Reported measurements

formula & method & unit cell volume [Å³] \\
\hline
AgC6O4N2H14Cl (P21/m, Z = 2, 150 K, diffraction) & experiment & 509 \\
RbZnF3 (6L hexagonal perovskite, P63/mmc, 30 atoms per cell, high-temperature form) & experiment & 435 \\
C9H9N (P-1, 38 atoms per cell, 200 K, diffraction) & experiment & 371 \\
H6C6NClO2 (P21/c, 64 atoms per cell, 298 K, diffraction) & experiment & 715 \\